{"formula": "C₁₅H₇Cl₂N₄O₂", "sg": "P2₁/c", "case": "at 0.5 GPa", "experiment": "C15H7Cl2N4O2 (P21/c) at ambient pressure: volume 11.85 Å³/atom (293 K, diffraction)", "xc": "rVV10", "volume [Å³/atom]": 11}
{"formula": "(101̄1) Sn₃Te₄ surface", "sg": "R3̄m", "case": "top layer Te, then Sn and Te", "xc": "r²SCAN+rVV10", "outer atoms move out from slab middle (Te) [Å]": -0.04}
{"formula": "SiB10P10", "sg": "I41md", "xc": "DFT-PBEsol", "shear modulus [GPa]": 154, "Young's modulus [GPa]": 352}
{"formula": "amorphous Ni₂₈Si₁₄W₅₈", "xc": "DFT (r2SCAN)", "remark": "a learned potential made the glass; not converged", "thermopower at 300 K [μV/K]": 0.8}
{"formula": "Y₃NiSn₇", "sg": "Amm2", "xc": "DFT (r2SCAN)", "states at Fermi level with spin-orbit coupling [per eV per atom]": 0.39}
{"formula": "Y₃Mg₈", "sg": "R3̄m", "xc": "DFT (r2SCAN)", "plasma frequency [eV]": 3.26, "rms Fermi velocity [×10⁵ m/s]": 4.51, "resistivity times mean free path [×10⁻¹⁶ Ω m²]": 22.2, "lowest plasma frequency [eV]": 3.22, "highest plasma frequency [eV]": 3.29, "resistivity times mean free path along best axis [×10⁻¹⁶ Ω m²]": 21.5}
{"formula": "amorphous As₁₇Ge₄₂Sb₁₀Te₃₁", "xc": "r²SCAN+rVV10", "remark": "a learned potential made the glass", "harmonic heat capacity (500 K) [J/(g K)]": 0.259, "harmonic heat capacity (600 K) [J/(g K)]": 0.260}
{"formula": "Ni48Ag13Ge17", "sg": "P3", "xc": "DFT (r2SCAN)", "calculated band gap [eV]": 0.0}
{"formula": "Ba2SrMg9", "sg": "R-3m", "xc": "DFT (r2SCAN)", "shear modulus [GPa]": 13.0, "Young's modulus [GPa]": 33.5, "Poisson ratio": 0.29, "density [g/cm³]": 2.59, "hydrostatic bulk modulus [GPa]": 26.0, "universal anisotropy index": 0.07}
{"formula": "Ag2HgGeTe4", "sg": "I-4", "case": "+1.5% biaxial strain in the (001) plane", "xc": "r²SCAN+D3(BJ)+SOC", "energy relative to the unstrained cell [meV/atom]": 1.552, "mean in-plane stress, positive in tension [GPa]": 0.521}
{"formula": "ordered W₀.₅Mo₀.₅Ni₂", "sg": "Pmmm", "xc": "DFT (r2SCAN)", "states at the Fermi level per eV per atom of its element (W 5d)": 0.64, "states at the Fermi level per eV per atom of its element (Mo 4d)": 0.83, "states at the Fermi level per eV per atom of its element (Ni 3d)": 0.49}
{"formula": "ScSi₂ (scandium disilicide)", "sg": "Cmcm", "experiment": "ScSi2 (P6/mmm): volume 14.97 Å³/atom (diffraction)", "xc": "PET-OMAD-S (machine-learned potential)", "volume [Å³/atom]": 16}
{"formula": "V₂P₅", "sg": "Pnma", "xc": "DFT (r2SCAN)", "calculated band gap [eV]": 0.0}
{"formula": "Ca2AcPaSb4", "sg": "P2/m", "xc": "hybrid DFT (HSE06)", "calculated band gap [eV]": 0.5}
{"formula": "Rb3K2UO6", "sg": "C2/m", "xc": "r²SCAN shifted to the HSE06 gap", "refractive index at long wavelengths": 2.06, "electronic permittivity": 4.23, "refractive index at 589 nm": 2.02}
{"formula": "Ba₃In₂WO₉", "sg": "P3̄m1", "xc": "DFT (r2SCAN)", "distance to the next valence band [eV]": 0.00}
{"formula": "HfTi₅N₅", "sg": "C2/m", "xc": "DFT (r2SCAN)", "bulk modulus [GPa]": 248}
{"formula": "amorphous Si₂₆Ta₇₄", "xc": "DFT (r2SCAN)", "remark": "a learned potential made the glass; this method failed its lab check", "total thermal conductivity (600 K) [W/(m K)]": 8.27}
{"formula": "wurtzite AlN", "sg": "P63mc", "case": "O on N's site next to interstitial H", "xc": "hybrid DFT (HSE06)", "binding energy (positive if they attract) (Fermi level at the valence band's top) [eV]": -0.60, "binding energy (positive if they attract) (Fermi level at mid-gap) [eV]": 0.13, "binding energy (positive if they attract) (Fermi level at the conduction band's bottom) [eV]": 0.08, "binding energy (positive if they attract) (between neutral defects) [eV]": 3.91}
{"formula": "Ti₃Pt₅–gallium arsenide (001) interface", "xc": "DFT (r2SCAN)", "interface energy [J/m²]": 0.89}
{"formula": "CrPd₂Pt₈", "sg": "C2/m", "xc": "DFT (r2SCAN)", "states at Fermi level with spin-orbit coupling [per eV per atom]": 1.28}
{"formula": "Nb₂Se₂S", "sg": "P2₁/m", "xc": "DFT (r2SCAN)", "bulk modulus [GPa]": 76}
{"formula": "C₁₂H₁₉NO₆", "sg": "P2₁", "xc": "r²SCAN+rVV10", "nearest neighbours (H–O) [Å]": 0.99, "nearest neighbours (H–N) [Å]": 1.02, "nearest neighbours (C–H) [Å]": 1.08, "nearest neighbours (C–C) [Å]": 1.36, "nearest neighbours (C–O) [Å]": 1.36}
{"formula": "HgSn3SbP", "sg": "P21/m", "xc": "r²SCAN+rVV10", "shear modulus [GPa]": 14.7, "Young's modulus [GPa]": 38.9, "Poisson ratio": 0.33, "density [g/cm³]": 7.26, "hydrostatic bulk modulus [GPa]": 37.6, "universal anisotropy index": 2.9}
{"formula": "CuBC₄N₄ (copper(I) tetracyanoborate)", "sg": "P4̄3m", "xc": "r²SCAN + spin-orbit coupling", "valence spin splitting [meV]": 0.00, "conduction spin splitting [meV]": 0.00}
{"formula": "Fr₃Pb₂F₇", "sg": "I4/mmm", "xc": "r²SCAN shifted to the HSE06 gap", "refractive index at long wavelengths": 1.69, "electronic permittivity": 2.85, "refractive index at 589 nm": 1.72, "birefringence at long wavelengths": 0.004, "birefringence at 589 nm": 0.007, "Abbe number": 30}
{"formula": "Sr(SH)I", "sg": "Pnma", "xc": "HSE06+D3", "calculated band gap [eV]": 4.1}
{"formula": "Ag₃SbSe₂S₂", "sg": "C2", "case": "silicon substituting for antimony, in the growth that favours it most", "xc": "r²SCAN+rVV10 with HSE06 band edges", "remark": "further charges may be stable", "formation energy with Fermi level at valence band top (charge +2) [eV]": 1.65, "formation energy with Fermi level at valence band top (charge +1) [eV]": 1.27, "formation energy with Fermi level at valence band top (charge -1) [eV]": 1.13}
{"formula": "Ba₂ZnMoO₆", "sg": "Fm3̄m", "case": "fluorine substituting for oxygen", "xc": "r²SCAN with HSE06 band edges", "remark": "further charges may be stable", "zero phonon line (hole capture at charge 0) [eV]": 2.91, "relaxation energy (hole capture at charge 0) [eV]": 0.88, "mean phonon energy (hole capture at charge 0) [meV]": 71, "lower bound on the Huang Rhys factor (hole capture at charge 0)": 12.4, "classical barrier to nonradiative capture (hole capture at charge 0) [eV]": 1.16, "emission peak if radiative (hole capture at charge 0) [eV]": 2.02}
{"formula": "hexagonal gallium nitride (101̄0) with a tellurium trioxide (011̄2) overlayer", "xc": "r²SCAN+rVV10 with HSE06 band edges", "valence offset (film less substrate) [eV]": -1.83, "conduction offset (film less substrate) [eV]": -1.88}
{"formula": "Pt₄Br₇F₉", "sg": "P2", "xc": "hybrid DFT (HSE06)", "calculated least direct gap [eV]": 1.92, "calculated band gap with spin-orbit coupling [eV]": 1.74}
{"formula": "C₈H₂₂N₈NiO₁₀", "sg": "P1̄", "xc": "r²SCAN+rVV10", "mean electron mass [m_e]": 24.00}